When Ca4In3Si in Pmm2, #25 is calculated with r2SCAN meta-GGA, the bulk modulus B is 39 GPa. We ran DFT (PBEsol) on Na2Al2OSe3 in C2 and found that its bulk modulus B is 34 GPa. When Zr3BeB5 in P2/m is calculated with r2SCAN meta-GGA, the bulk modulus B is 219 GPa. When Ti4Sn2C in I4/mmm is calculated with r2SCAN meta-GGA, the bulk modulus B is 119 GPa. We ran r2SCAN meta-GGA on Gd16Ir4In4O in F-43m, #216 and found that its bulk modulus B is 69 GPa. When Ba6Pt2S in R-3, #148 is calculated with r2SCAN meta-GGA, the bulk modulus B is 16 GPa. When MgY2ScC in P4/mmm, #123 is calculated with DFT (PBEsol), the bulk modulus B is 75 GPa. We ran DFT (PBEsol) on Ba2NbO4 in I4/mmm, #139 and found that its bulk modulus B is 124 GPa. We ran r2SCAN meta-GGA on Mg5GaSn in P4/mmm, #123 and found that its bulk modulus B is 47 GPa. We ran r2SCAN meta-GGA on Nb3P in P4_2/n, #86 and found that its bulk modulus B is 204 GPa. When MgIr4B4 in P4_2/n, #86 is calculated with r2SCAN meta-GGA, the bulk modulus B is 230 GPa. When NbTe3 in Cmcm, #63 is calculated with r2SCAN+rVV10, the bulk modulus B is 43 GPa. When Ag2Au8In in C2/m, #12 is calculated with r2SCAN meta-GGA, the bulk modulus B is 123 GPa. We ran rVV10 on In3GaTeSe2S in Cm and found that its bulk modulus B is 26 GPa. We ran r2SCAN+rVV10 on C6H7BrO4 in P2_1, #4 and found that its bulk modulus B is 11 GPa. When LiNbIrTl in F-43m, #216 is calculated with PET-OMat-S (machine-learned potential), the bulk modulus B is 150 GPa. When LaAuSe in P4/nmm, #129 is calculated with r2SCAN+rVV10, the bulk modulus B is 77 GPa. When L12 FePd3 in Pm-3m is calculated with r2SCAN meta-GGA, the bulk modulus B is 187 GPa. In experiments on FePd3 (Pm-3m), the bulk modulus is 188 GPa (atomically ordered cubic (Cu3Au type), single crystal, high-pressure single-crystal neutron diffraction). When Ta4AuC2P in P-6m2, #187 is calculated with DFT (PBEsol), the bulk modulus B is 247 GPa. We ran r2SCAN meta-GGA on wolframite-type ScTaO4 in P2/c, #13 and found that its bulk modulus B is 190 GPa. When ScRhSi3 in Cmmm is calculated with PET-OMAD-S (machine-learned potential), the bulk modulus B is 126 GPa. We ran SevenNet-0 (machine-learned potential) on K4ThO4 in C2/m, #12 and found that its bulk modulus B is 29 GPa. When YGa2 in P6/mmm, #191 is calculated with r2SCAN meta-GGA, the bulk modulus B is 82 GPa. When GdPt3Ge in P4mm (on the lattice of ScPt3Ge) is calculated with PET-OMat-S (machine-learned potential), the bulk modulus B is 83 GPa.